Computed values

FeGe(OH)<sub>6</sub> in P1, No. 1 by DFT-HSE06 -> rigidity modulus μ of the isotropic aggregate 50.7 GPa, E<sub>iso</sub> 125 GPa, ν (polycrystalline) 0.234
spinel MnFe<sub>2</sub>O<sub>4</sub> in Fd-3m, No. 227 by DFT-PBE -> rigidity modulus μ of the isotropic aggregate 50.5 GPa, E<sub>iso</sub> 136 GPa, ν (polycrystalline) 0.351, elastic stiffness coefficient c<sub>11</sub> 197 GPa, elastic stiffness coefficient c<sub>12</sub> 129 GPa, elastic stiffness coefficient c<sub>13</sub> 129 GPa
hcp Mg in P63/mmc by DFT-HSE06 -> rigidity modulus μ of the isotropic aggregate 20.8 GPa, E<sub>iso</sub> 52.7 GPa, ν (polycrystalline) 0.266, elastic stiffness coefficient c<sub>11</sub> 62.3 GPa, elastic stiffness coefficient c<sub>12</sub> 26.1 GPa, elastic stiffness coefficient c<sub>13</sub> 22.0 GPa [observed: shear modulus 17.2 GPa (293 K, isotropic aggregate), Young's modulus 45 GPa (soft), Poisson's ratio 0.29 (hcp, polycrystal), C11 59.5 GPa (hexagonal, single crystal, 298 K), C12 26.12 GPa (hexagonal, single crystal, 298 K), C13 20.8 GPa (single crystal)]
C15 ZrMo<sub>2</sub> by revPBE+D3 -> rigidity modulus μ of the isotropic aggregate 64.2 GPa, E<sub>iso</sub> 174 GPa, ν (polycrystalline) 0.358, elastic stiffness coefficient c<sub>11</sub> 278 GPa, elastic stiffness coefficient c<sub>12</sub> 168 GPa, elastic stiffness coefficient c<sub>13</sub> 168 GPa [observed: shear modulus 66.1 GPa (longitudinal and transverse sound velocities)]
K2NiF4-type Sr<sub>2</sub>RuO<sub>4</sub> by revPBE -> rigidity modulus μ of the isotropic aggregate 62.5 GPa, E<sub>iso</sub> 160 GPa, ν (polycrystalline) 0.281, elastic stiffness coefficient c<sub>11</sub> 227 GPa, elastic stiffness coefficient c<sub>12</sub> 77.5 GPa, elastic stiffness coefficient c<sub>13</sub> 71.8 GPa [observed: shear modulus 66.79 GPa (single crystal, 295 K), C11 232 GPa (single crystal, 300 K, resonant ultrasound spectroscopy), C12 128 GPa (single crystal, 4 K, pulse-echo ultrasound), C13 71 GPa (300 K, resonant ultrasound spectroscopy)]
NbFeSb in F-43m, No. 216 by B3LYP -> rigidity modulus μ of the isotropic aggregate 80.4 GPa, E<sub>iso</sub> 208 GPa, ν (polycrystalline) 0.295, elastic stiffness coefficient c<sub>11</sub> 323 GPa, elastic stiffness coefficient c<sub>12</sub> 92.3 GPa, elastic stiffness coefficient c<sub>13</sub> 92.3 GPa
NiCr<sub>2</sub>O<sub>4</sub> in Fd-3m, No. 227 by MS2 -> rigidity modulus μ of the isotropic aggregate 63.7 GPa, E<sub>iso</sub> 172 GPa, ν (polycrystalline) 0.346
TbPO4 in I41/amd by rVV10 -> rigidity modulus μ of the isotropic aggregate 60.8 GPa, E<sub>iso</sub> 160 GPa, ν (polycrystalline) 0.317, elastic stiffness coefficient c<sub>11</sub> 276 GPa, elastic stiffness coefficient c<sub>12</sub> 28.9 GPa, elastic stiffness coefficient c<sub>13</sub> 95.8 GPa
Li<sub>2</sub>O in Fm-3m, No. 225 by AM05 -> rigidity modulus μ of the isotropic aggregate 69.3 GPa, E<sub>iso</sub> 161 GPa, ν (polycrystalline) 0.163, elastic stiffness coefficient c<sub>11</sub> 204 GPa, elastic stiffness coefficient c<sub>12</sub> 17.7 GPa, elastic stiffness coefficient c<sub>13</sub> 17.7 GPa [observed: Young's modulus 140 GPa (ceramic), C11 202 GPa (300 K, inelastic neutron scattering), C12 21.5 GPa (300 K, inelastic neutron scattering)]
AlB2-type MgB<sub>2</sub> in P6/mmm, No. 191 by vdW-DF3-opt2 -> rigidity modulus μ of the isotropic aggregate 121 GPa, E<sub>iso</sub> 285 GPa, ν (polycrystalline) 0.184, elastic stiffness coefficient c<sub>11</sub> 428 GPa, elastic stiffness coefficient c<sub>12</sub> 59.1 GPa, elastic stiffness coefficient c<sub>13</sub> 37.6 GPa [observed: shear modulus 115.6 GPa (polycrystal, 295 K, resonant ultrasound spectroscopy), Young's modulus 272.5 GPa (ceramic, resonant ultrasound spectroscopy), Poisson's ratio 0.181 (ceramic, resonant ultrasound spectroscopy)]
fluorite CaF<sub>2</sub> by vdW-DF-cx -> rigidity modulus μ of the isotropic aggregate 41.3 GPa, E<sub>iso</sub> 106 GPa, ν (polycrystalline) 0.286, elastic stiffness coefficient c<sub>11</sub> 162 GPa, elastic stiffness coefficient c<sub>12</sub> 42.9 GPa, elastic stiffness coefficient c<sub>13</sub> 42.9 GPa [observed: shear modulus 42.4 GPa (fluorite, 298 K), Young's modulus 110 GPa (295.5 K, Hill average of single-crystal constants), Poisson's ratio 0.28 (single crystal, typical value), C11 165.1 GPa (single crystal, 300 K), C12 43.98 GPa (single crystal, 298 K)]
cubic VN by OFR2 -> rigidity modulus μ of the isotropic aggregate 166 GPa, E<sub>iso</sub> 429 GPa, ν (polycrystalline) 0.289, elastic stiffness coefficient c<sub>11</sub> 657 GPa, elastic stiffness coefficient c<sub>12</sub> 180 GPa, elastic stiffness coefficient c<sub>13</sub> 180 GPa [observed: shear modulus 159 GPa (isotropic average), Young's modulus 357 GPa (NaCl type); VN (Fm-3m): Poisson's ratio 0.256 (film, VRH average of measured elastic constants), C11 533 GPa (film, line-focus acoustic microscopy), C12 135 GPa (film, line-focus acoustic microscopy)]